Computed values

[r2SCAN+rVV10] I-42m Cu2CdGeTe4(110) on Pmc21 ScAlN2(110) [wurtzite (10-10)]: work per unit area to separate the interface into two free surfaces = 0.93 J m⁻², shortest distance across the interface = 1.89 Å, interface dipole = 1.16 eV
[r²SCAN] ScMnFe4 [F-43m]: slope of ln(magnetic moment) vs. ln(volume) = 0.76, bulk modulus = 111 GPa
[GGA-PBEsol] BaCaTi2O6 [Pmm2], +1.2% biaxial strain in the (100) plane: total energy per atom referenced to zero strain = 2.283 meV atom⁻¹, mean in-plane stress σ∥ (positive = tensile) = 2.448 GPa
[r²SCAN] Ti2CN [P4/mmm], neutral N vacancy: net magnetic moment of the vacancy supercell relative to the pristine supercell = 0.00 Bohr magnetons
[PET-OMAD-S+D3(BJ) (machine-learned potential)] Sb2Te3 [P-3m1], sheet, 3 layers: energy of cleavage = 0.7 J m⁻²
[r2SCAN+rVV10] Sc3Sb2Te [Immm], Al interstitial: binding energy of an extra aluminum atom to the host lattice = -2.97 eV, insertion voltage for a single Al atom = -0.99 V, relaxation volume of one Al interstitial = 23.0 Å³, change in total magnetic moment of the cell on adding one Al atom = 1.75 Bohr magnetons
[r²SCAN] TiMnFeAl [F-43m]: ΔEf = -0.3 eV/atom
[r²SCAN] Sc2Zn3Ge [Fmmm]: Ge 4p PDOS per atom integrated over occupied states = 3.8, occupied Ge 4p band centre relative to EF = -3.17 eV
[r²SCAN] Mg2Au6ZnAl [P-1]: ΔEf = -0.4 eV/atom
[r2SCAN with spin–orbit coupling] HfMn3B2 [P6/mmm]: spin-only saturation magnetization μ₀M_s = 1.00 T
[r²SCAN] SrMgZnAl2 [Imm2] (remark: metallic, and in good metals electrons carry most of the heat): electron thermal conductivity ke at room temperature (WF law) = 60 W/(m·K), bulk/shear modulus ratio = 1.36, longitudinal wave velocity = 5.47 km/s, transverse sound velocity = 3.33 km/s, average sound velocity = 3.68 km/s, Debye temperature (ΘD) = 387 K, glass limit of κ_lat = 0.84 W/(m·K)
[r2SCAN+rVV10] Sr2SnS3 [C2/c]: V/N = 27 A^3/atom
[r2SCAN+rVV10] Ba2P7Cl [P2_1/m]: per-axis rms displacement of Ba atoms from equilibrium at 0 K = 0.043 Å, per-axis rms displacement of P atoms from equilibrium at 0 K = 0.055 Å, per-axis rms displacement of Cl atoms from equilibrium at 0 K = 0.071 Å
[r2SCAN shifted to the HSE06 gap] KCaF3 [Pm-3m]: long-wavelength limit of the optical refractive index n∞ = 1.40, optical permittivity ε_opt = 1.96, index of refraction at 589 nm = 1.41, Abbe number = 98, photon energy at which the direct absorption coefficient reaches 1 μm⁻¹ = 8.55 eV, calculated absorption onset relative to the band gap = 0.18 eV [experimental value: KCaF3 (Pnma): refractive index 1.388 (at 589 nm)]
[HSE] MgHfO3 [R-3]: calculated band-gap energy = 6.8 eV
[r2SCAN+rVV10] non-crystalline B0.45Al0.32P0.23O1.73 (remark: a learned potential made the glass): P-wave velocity VP = 5.16 km/s, transverse elastic wave velocity = 3.05 km/s
[r²SCAN] Ho5Co2Bi [I4/mcm]: minimum Ho–Co interatomic distance = 2.84 Å, minimum Ho–Bi interatomic distance = 3.29 Å
[r2SCAN+U] AcCr(PO4)2 [P-3]: average Bader volume of Cr = 7.6 Å³, average Bader volume of Ac = 20.9 Å³, average Bader volume of P = 2.8 Å³, average Bader volume of O = 14.3 Å³
[r2SCAN+rVV10] C13H13IO4S [P-1]: size of the I NMR quadrupolar coupling CQ = 1778 MHz, highest zero-field quadrupole resonance frequency of the I nuclei = 533 MHz
[HSE] Ga2AlAs3 [I-4m2], at 1 GPa: calculated smallest direct gap = 1.864 eV
[r²SCAN] Na4ZnPd3O8 [C2/m]: average Bader volume of Na = 7.9 Å³, average Bader volume of Zn = 10.5 Å³, average Bader volume of Pd = 12.7 Å³, average Bader volume of O = 12.8 Å³
[r²SCAN] Ti3C2Sb [P6_3/mmc]: λ at the reflectance dip = 530 nm, reflectance at the local minimum of the reflection spectrum = 40 %
[r²SCAN] Gd6OsO12 [R-3], osmium-189 Mössbauer spectra: δ(Os) relative to the ¹⁸⁹Ir source = -0.91 mm/s
[r²SCAN] a-Fe-B-Nb-Ag (22 at.% B, 2 at.% Nb and 0.2 at.% Ag, balance Fe) (remark: a learned potential made the glass): ρ = 7.36 g/cm3
[r2SCAN with spin–orbit coupling] CaBi6V4O20 [P-1], hole-type charge carriers: Seebeck coefficient (1e+18 cm⁻³ doping, 300 K) = 680 μV K⁻¹, Seebeck coefficient (1e+19 cm⁻³ doping, 300 K) = 482 μV K⁻¹, Seebeck coefficient (1e+20 cm⁻³ doping, 300 K) = 285 μV K⁻¹, Seebeck coefficient (1e+21 cm⁻³ doping, 300 K) = 87 μV K⁻¹
[r2SCAN+D4] Bi3O4Br [P4/mmm]: V/N = 18 A^3/atom [experimental value: Bi3O4Br (Pnna): volume 19.23 Å³/atom (diffraction)]
[r²SCAN] Mn2TiGa [Fm-3m]: unscreened Drude ħω_p = 5.23 eV, lowest volume plasmon energy Ep = 7.22 eV, localised surface plasmon Q factor (−ε1/ε2) for 633 nm light = 0.16, percentage of solar radiation absorbed by an opaque slab = 43 %, fraction of daylight transmitted by a 10-nm-thick film = 30 %, average interband ε₂ between 800 and 2500 nm = 24
[HSE] Ru3CuAl2 [P4/mmm] (remark: without LO-TO splitting): highest-frequency Γ mode without LO–TO splitting = 321 cm⁻¹
[PET-OMat-S (machine-learned potential)] SrNi2In2 [C2/m]: Hill shear modulus = 24.52 GPa, Young's modulus (Voigt–Reuss–Hill average) = 64.06 GPa, Poisson's ratio from the Hill-averaged bulk and shear moduli = 0.306, speed of sound (longitudinal, polycrystalline) = 3.643 km/s, transverse elastic wave velocity in the polycrystal = 1.925 km/s, elastic Debye temperature θD = 229.3 K
[PBEsol+DMFT at 600 K with a fixed double counting] Nb2Fe3Al [P6_3/mmc], double counting: fixed, bands: pbesol, kelvin: 600: minimum of the magnetic-ion character at the VBM and at the CBM (DMFT, 0 if gapless or if the gap is set by a wide band) = 0.00 %
[r2SCAN+U and HSE06] YBi3Cr4O12 [Pm] (remark: signs depend on the cell's orientation): piezoelectric strain tensor component d11 = -2.0 pC/N, piezoelectric strain tensor component d12 = -0.7 pC/N, piezoelectric strain tensor component d13 = 3.4 pC/N, piezoelectric strain tensor component d15 = -3.1 pC/N, piezoelectric strain tensor component d24 = -4.7 pC/N, piezoelectric strain tensor component d26 = 8.7 pC/N
[r2SCAN with spin–orbit coupling] Y2GeO4(CO3) [P-1], n-type carriers: Seebeck coefficient (1e+18 cm⁻³ doping, 300 K) = -439 μV K⁻¹, Seebeck coefficient (1e+19 cm⁻³ doping, 300 K) = -246 μV K⁻¹, Seebeck coefficient (1e+20 cm⁻³ doping, 300 K) = -90 μV K⁻¹, Seebeck coefficient (1e+21 cm⁻³ doping, 300 K) = -44 μV K⁻¹